Calculated properties

Within r2SCAN+rVV10 and r2SCAN, Cu3NbTe3S (space group R3m) is found to have a strongest infrared line of 407 cm-1, a strongest infrared line's intensity of 154 km/mol, a total infrared intensity of 254 km/mol and a highest polar longitudinal frequency of 413 cm-1.
Valence-band holes in Cu2CdSnTe2Se2 (space group Fmm2) was studied in r2SCAN + spin-orbit coupling (remark: The undoped crystal's own electrons and holes change the coefficient by 10 μV/K or more up to 10¹⁹ per cm³ at 300 K, up to 10²⁰ at 600 K and up to 10²⁰ at 900 K, and the second set's often at heavier doping and lower temperature too. Those values, of which some even have their sign reversed, hang on the overlap, and on giving electrons and holes the same relaxation time. r2SCAN can close a real gap. HSE06 gives these bands a gap of 0.39 eV), where its Seebeck coefficient at 600 K (doping 1e+18 per cm³) equals -32 μV/K, its Seebeck coefficient at 600 K (doping 1e+19 per cm³) equals -5 μV/K, its Seebeck coefficient at 600 K (doping 1e+20 per cm³) equals 133 μV/K and its Seebeck coefficient at 600 K (doping 1e+21 per cm³) equals 93 μV/K.
KLi2YI6 (space group R3) was studied in r2SCAN+rVV10, where its nearest neighbours (Li–I) equals 2.92 Å, its nearest neighbours (Y–I) equals 3.03 Å and its nearest neighbours (K–I) equals 3.34 Å.
UH2Br2 (space group C2/m) was studied in r2SCAN+rVV10, where its energy above hull equals 43 meV/atom, its cohesive energy equals 3.78 eV/atom, its density equals 7.40 g/cm³ and its formation energy with spin-orbit coupling equals -1.052 eV/atom.
Within r2SCAN+rVV10, Th(C2O4)2·2H2O (space group C2/c) is found to have an energy above hull of 68 meV/atom, a cohesive energy of 5.58 eV/atom, a density of 3.57 g/cm³ and a formation energy with spin-orbit coupling of -1.635 eV/atom.
Within HSE12, NbCoPdSi2 (space group I-4m2) (remark: doubtful) is found to have a lowest optical phonon at the zone centre (negative if imaginary) of 106.1 cm⁻¹.
Within r2SCAN+U, Tl-1212 TlBa2YCu2O7 is found to have a field gradient Vzz (Tl) of -55.8 ×10²¹ V/m², a field gradient's asymmetry (Tl) of 0.00, a field gradient Vzz (Ba) of -6.47 ×10²¹ V/m², a field gradient's asymmetry (Ba) of 0.00, a quadrupole coupling size (Ba) of 36.9 MHz and a highest NQR line (Ba) of 18.5 MHz.
Within r2SCAN + spin-orbit coupling, electrons in C12H8O14Sr2 (space group P-1) (remark: The electrons are so heavy that they may hop rather than move in bands, which the calculation assumes) is found to have a Seebeck coefficient at 600 K (doping 1e+18 per cm³) of -732 μV/K, a Seebeck coefficient at 600 K (doping 1e+19 per cm³) of -533 μV/K, a Seebeck coefficient at 600 K (doping 1e+20 per cm³) of -333 μV/K and a Seebeck coefficient at 600 K (doping 1e+21 per cm³) of -120 μV/K.
Within HSE06, NaTlO (space group Pmmn) is found to have a theoretical least direct gap of 1.91 eV, a theoretical band gap with spin-orbit coupling of 0.95 eV and a theoretical least direct gap with spin-orbit coupling of 1.85 eV.
Within HSE06+BSE, ilmenite-type ZnSiO3 (space group R-3) (+3.6% uniaxial strain along [0001]) is found to have a refractive index at 589 nm with excitons of 1.932. Measurements on unstrained ZnSiO3 (amorphous) find a refractive index of 1.65 (at 589 nm).
Within r²SCAN, MnPd4CuGa2 (space group P4/mmm) is found to have an elastic constant (C11) of 263 GPa, an elastic constant (C12) of 80.9 GPa, an elastic constant (C13) of 140 GPa, an elastic constant (C33) of 217 GPa, an elastic constant (C44) of 69.5 GPa and an elastic constant (C66) of -1.0 GPa.
Within r²SCAN, Pr2NpO6 (space group Pnnm) is found to have an energy of formation of -3.39 eV per atom.
Within HSE06, Cu2SiSe3 (space group Imm2) is found to have a theoretical band gap of 0.52 eV.
YRh4In3 (space group R-3m) was studied in r²SCAN, where its bulk modulus equals 154 GPa.
The (0001) facet of Hf6C (space group P-3m1) was studied in r²SCAN, where its surface energy equals 1.92 J/m².
KHgBr (space group P4/nmm) was studied in r2SCAN+rVV10, where its theoretical band gap with spin-orbit coupling equals 0.00 eV.
Within r²SCAN, Zr3Be4B4 (space group I4/mmm) is found to have a bulk modulus of 173 GPa.
VZn2Ga (space group P4/mmm) was studied in vdW-DF2, where its volume equals 15.4 Å³ per atom.
Zr2Ni7 (space group C2/m) was studied in PBEsol, where its energy of formation equals -0.46 eV per atom. Measurements on Zr2Ni7 (C2/m) find a formation enthalpy of -365.4 kJ/mol (298 K, direct synthesis calorimetry).
Within r2SCAN+D3(BJ)-ATM, C14H10N4O4 (space group P-1) (at 1 gigapascals) is found to have a volume of 9.5 Å³ per atom. Measurements on C14H10N4O4 (P-1) at ambient pressure find a volume of 10.53 Å³/atom (298 K, diffraction).
Within r²SCAN, Gd3Ni5Al19 (space group Cmcm) is found to have a mean Bader charge (Gd) of 1.26 e, a mean Bader charge (Ni) of -3.75 e and a mean Bader charge (Al) of 0.79 e.
RhAu3Cu4 (space group I4/mmm) was studied in PBEsol, where its energy of formation equals -0.02 eV per atom.
Within r²SCAN, gallium niobate (GaNbO4) (space group Pnc2) (at a temperature of 300 K) is found to have a frequency below which heat is carried in 100 nm grains (50%) of 99 cm-1 and a frequency below which heat is carried in 100 nm grains (90%) of 335 cm-1.
TaW3 (space group Cm) was studied in r²SCAN (remark: metallic, and in good metals electrons carry most of the heat), where its bulk over shear modulus equals 2.24, its longitudinal sound speed equals 4.98 km/s, its transverse sound speed equals 2.64 km/s, its mean sound speed equals 2.95 km/s, its Debye temperature equals 346 K and its minimum lattice thermal conductivity equals 0.89 W/(m K).